Formula	Space group	Theory	E_f [eV/atom]	measured
BaHgKSb	F-43m	GGA-PBEsol	-0.67	-
Cr2O4Zn	P1	r2SCAN+U	-2.21	Cr2O4Zn (Fd-3m): formation enthalpy -1550 kJ/mol (298 K, thermochemical tables)
AuCoNbZn	P4mm	r²SCAN	-0.16	-
6H-BaFeO3	-	r2SCAN+U	-2.19	-